Reported measurements

compound, source, volume of the conventional unit cell [Å³]
"H7PbC6BrN2O3 (P21/c, Z = 4, 296 K, diffraction)", experimental, 973.4
"Nb3Rh (W3O type (cP8), Pm-3n, Z = 2, polycrystal, X-ray diffraction)", experimental, 135.1
"DyFe2Ge2 (CeAl2Ga2 type, I4/mmm, Z = 2)", experimental, 163.6
"MnO2 (rutile type (C4), P42/mnm, Z = 2)", experimental, 54.79
"AgIO4 (scheelite type, I41/a, Z = 4)", experimental, 348.9
"PbMoO4 (wulfenite, I41/a, Z = 4)", experimental, 355.5
"La3Si2Cl3O7 (P21, 30 atoms per cell, 293 K, diffraction)", experimental, 488.5
"C5H6O2N2Br2 (Pnma, 68 atoms per cell, 291 K, diffraction)", experimental, 841.1